CaFeAl4 in Pmma by DFT-r2SCAN => mean Ca Bader volume 14.0 Å3, mean Fe Bader volume 31.4 Å3, mean Al Bader volume 15.3 Å3
AgCs2F4 in No. 64 by r2SCAN + SOC => magnetization due to electron spin 0.08 T; vs experiment: saturation moment per atom 0.1286 μB (saturation magnetization)